| Compound | Symmetry | System | Functional | Remark | Result | measured |
|---|---|---|---|---|---|---|
| BeSiAsP | Cc | - | r2SCAN+rVV10 | - | highest AO figure of merit for longitudinal acoustic waves 4.34 10⁻¹⁵ s³/kg; Brillouin figure (n⁷p²/ρv)_max 175 10⁻⁹ m² s/kg; orientation-averaged dn/dp -0.55 10⁻³ per GPa; highest photoelastic stress coefficient 15.69 per TPa | - |
| orthorhombic Ir₃Si₄ (100)/pyrite-type PdAs₂ (100) interface | - | - | r2SCAN+rVV10 | - | ideal work of separation 2.13 J/m2; shortest interatomic distance across the interface 2.29 Å; work function difference (film minus the substrate) -0.66 eV | - |
| ZnCoRe₂ | P4mm | in the Mn₂CoZn lattice | PET-OMat-S (machine-learned potential) | - | lowest zone-centre optic mode frequency (negative when imaginary) 157.8 cm-1 | - |
| Fe6SbSi | P4/mmm | - | r²SCAN | doubtful: it relaxed to a cell whose proportions differ from the given one's by over 8% | cell volume per atom 13 Å3/atom | - |
| AgNaF₄ | I4/mcm | - | r²SCAN | - | total (electronic + ionic) dielectric constant 5 | - |
| Be₁₅CuS₁₆ | I4̄2m | - | r²SCAN | - | formation enthalpy -1.1 eV per atom | - |
| Ga₄RhSc₅ | P4/mmm | - | r²SCAN | - | B0 93 GPa | - |
| SnSc₂NaO₂ | P3̄m1 | - | r²SCAN | - | total magnetic moment per atom 0.0 μB per atom | - |
| MoAgRbO₄ | P2₁/m | - | r²SCAN | - | hole effective mass along [100] 3.5 mₑ; hole effective mass along the b axis 17 mₑ | - |
| Bi₅La₃Mg | P6₃/mcm | manganese at the magnesium position (MnMg), on 1 of 4 sublattice sites | r²SCAN | - | DOS within ~0.4 eV of EF 0.533 states/eV per atom; spin polarisation near the Fermi level 7.51 %; total magnetic moment per cell 3.047 μ_B; largest local spin magnetic moment μ_spin 4.171 μ_B | - |
| antimony selenobromide (SbSeBr) | P6₃mc | - | SCAN+rVV10 | - | formation enthalpy -0.5 eV per atom | - |
| lead sesquioxide (Pb₂O₃) | Pmn2₁ | - | r²SCAN | - | cell volume per atom 15 Å3/atom | Pb2O3 (P21/c): volume = 15.28 Å³/atom (diffraction) |
| In₄La₃Si | I4/mcm | - | r²SCAN | - | La-5d N(EF) per eV per La atom 0.79; La-4f N(EF) per eV per La atom 0.11; In-5s N(EF) per eV per In atom 0.035; In-5p N(EF) per eV per In atom 0.43; Si-3p N(EF) per eV per Si atom 0.90 | - |
| WTi₆O₁₂ | R3̄ | (101̄1) surface, film 11.3 angstroms in thickness | HSE06 | - | total magnetic moment per atom 0.1 μB per atom | - |
| Ga₂BaSe₄ | Cccm | (001) surface, terminated by a half layer of Ba, with Se beneath | r2SCAN+rVV10 | - | perpendicular relaxation of the outermost barium atoms away from the slab's central plane -0.54 Å | - |
| Cu₄La₄O₄SSe₃ | P4mm | [110] axis strained uniaxially by +0.8% | r²SCAN | - | cell volume per atom 18 Å3/atom | - |